DFT results

We ran DFT-HSE06 on W on Hf's site in 1T-HfS2 (P-3m1) and found that its zero phonon line (hole capture at charge -1) is 1.11 eV, its relaxation energy (hole capture at charge -1) is 0.40 eV, its mean phonon energy (hole capture at charge -1) is 33 meV, its lower bound on the Huang Rhys factor (hole capture at charge -1) is 12.2, its classical barrier to nonradiative capture (hole capture at charge -1) is 0.31 eV and its emission peak if radiative (hole capture at charge -1) is 0.71 eV.

When Sr₃Lu₄O₉ (R32) is calculated with DFT-r2SCAN, the density is 7.50 g/cm³, the energy above competing phases is 68 meV/atom and the cohesive energy is 6.50 eV/atom.

As measured, unstrained Mn2AlB2 (Cmmm) has a band gap of 0 eV (metallic, no gap). We ran HSEsol on manganese aluminum boride MAB phase (Cmmm) ((001) biaxial strain, ε = +1%) and found that its computed band gap is 0.00 eV.

We ran DFT-r2SCAN on Zr3CrCo8 (R3m) and found that its plasma frequency is 2.42 eV, its rms Fermi velocity is 1.72 ×10⁵ m/s, its resistivity times mean free path is 16.8 ×10⁻¹⁶ Ω m², its lowest plasma frequency is 1.89 eV, its highest plasma frequency is 2.65 eV and its resistivity times mean free path along best axis is 15.0 ×10⁻¹⁶ Ω m².

When Eu₃As₂S₈ (R3̄c) is calculated with r²SCAN+rVV10, the mean phonon frequency (Eu) is 79 cm-1, the mean phonon frequency (As) is 218 cm-1 and the mean phonon frequency (S) is 214 cm-1.

When In₂GaSn₂ (C2/m) is calculated with DFT-r2SCAN, the absorption of a small sphere in water (400 to 700 nm) is 3.5 μm²/μm³ and the absorption of a small sphere in water (700 to 1350 nm) is 1.0 μm²/μm³.

We ran DFT-r2SCAN on Ca3Mg2In9 (Immm) and found that its resistivity times mean free path along worst axis is 20.9 ×10⁻¹⁶ Ω m².

When ordered CoGa₀.₂Al₀.₈ (P4/mmm) is calculated with DFT-r2SCAN, the field gradient Vzz (Ga) is 0.94 ×10²¹ V/m², the field gradient's asymmetry (Ga) is 0.71, the quadrupole coupling size (Ga) is 3.88 MHz and the highest NQR line (Ga) is 2.10 MHz.

When WFe (Cmmm) is calculated with DFT-r2SCAN, the largest atomic moment is 2.55 μB, the magnetisation is 0.00 T, the size of the spin polarisation at Fermi level is 0.00 % and the lead of parallel spins over the best other order is -44 meV per magnetic atom.

We ran phonons at Γ and the response to a field (r²SCAN+rVV10) on Ca₃PN (Pm3̄m) and found that its static permittivity, as AMSET was given it is 38.5 and its polar phonon's effective energy is 40 meV.

When Ba2AlNbO6 (Fm-3m) is calculated with DFT-r2SCAN, the rms displacement along one axis at 0 K (Ba) is 0.032 Å, the rms displacement along one axis at 0 K (Al) is 0.046 Å, the rms displacement along one axis at 0 K (Nb) is 0.030 Å and the rms displacement along one axis at 0 K (O) is 0.054 Å.

We ran DFT-r2SCAN on Ba₅Au₂Sb (I4/mcm) and found that its shear modulus is 8.9 GPa, its Young's modulus is 23.9 GPa, its Poisson ratio is 0.34, its density is 6.43 g/cm³, its hydrostatic bulk modulus is 24.4 GPa and its universal anisotropy index is 0.11.

When LaCoAg (Pmma) is calculated with DFT-r2SCAN, the plasma frequency is 2.36 eV, the rms Fermi velocity is 3.03 ×10⁵ m/s, the resistivity times mean free path is 28.6 ×10⁻¹⁶ Ω m², the lowest plasma frequency is 2.14 eV, the highest plasma frequency is 2.64 eV and the resistivity times mean free path along best axis is 22.6 ×10⁻¹⁶ Ω m².

We ran PET-MAD-S 1.6 (machine-learned potential) on BaPt3B2 (P6/mmm) and found that its lowest optical phonon at the zone centre (negative if imaginary) is -58.72 cm⁻¹.

We ran DFT-HSE06 on a pair made of substitutional N and substitutional Si in diamond-cubic germanium (Fd3̄m) and found that its transition level above valence band (+1/0) is 0.09 eV, its transition level below conduction band (+1/0) is 0.66 eV, its transition level above valence band (0/-1) is 0.31 eV and its transition level below conduction band (0/-1) is 0.44 eV.

When ordered Cs₀.₂₅K₀.₅Li₀.₂₅Br (Cmcm) is calculated with r²SCAN+rVV10 shifted to the HSE06 gap, the onset of direct absorption at 1 per μm is 5.66 eV, the computed onset above band gap is 0.07 eV, the onset of direct absorption at 10 per μm is 6.45 eV, the direct absorption at 589 nm is 0.00 per μm and the efficiency of an ideal solar cell 0.5 μm thick by direct absorption is 0.0 %.

We ran DFT (LDA) on a 2D sheet of tin disulfide (biaxial in-plane strain ε = +1%) and found that its ionization potential is 6.99 eV.

We ran r²SCAN+SOC on CB electrons in SrZrGeO₅ (C2/c) and found that its Seebeck coefficient at 900 K (doping 1e+18 per cm³) is -564 μV/K, its Seebeck coefficient at 900 K (doping 1e+19 per cm³) is -367 μV/K, its Seebeck coefficient at 900 K (doping 1e+20 per cm³) is -182 μV/K and its Seebeck coefficient at 900 K (doping 1e+21 per cm³) is -58 μV/K.

We ran HSE06+SOC on electrons in delafossite CuTaN2 (R-3m) and found that its highest power factor over relaxation time (300 K) is 29 ×10¹⁰ W/(m K² s), its highest power factor over relaxation time (600 K) is 65 ×10¹⁰ W/(m K² s) and its highest power factor over relaxation time (900 K) is 100 ×10¹⁰ W/(m K² s).

When a (100)-oriented surface of half-Heusler yttrium platinum antimonide (outermost layer half a layer of Pt, subsurface YSb) is calculated with DFT-r2SCAN, the surface energy is 1.20 J/m².

We ran r²SCAN+rVV10 on Zn3ZrS5 (Pmn21) and found that its volume is 20.3 Å³ per atom.

We ran WC on GaIn3As2BiSb (Cm) and found that its computed band gap is 0.00 eV.

When ordered In₀.₂₅Al₀.₇₅Sb (P4̄3m) (at a pressure of 3 GPa) is calculated with DFT-r2SCAN, the computed smallest direct gap is 1.174 eV.

We ran DFT-r2SCAN on Co₅ZnAl₄ (P4/mmm) and found that its nearest neighbours (Co–Al) is 2.43 Å and its nearest neighbours (Co–Zn) is 2.48 Å.